Calculated properties

In the lab, ScAs (Fm-3m) shows a band gap of 0 eV (metallic, no gap). Calculations on CsCl-type ScAs (Pm-3m) with DFT-HSE06 yield a computed band-gap energy of 0.00 eV.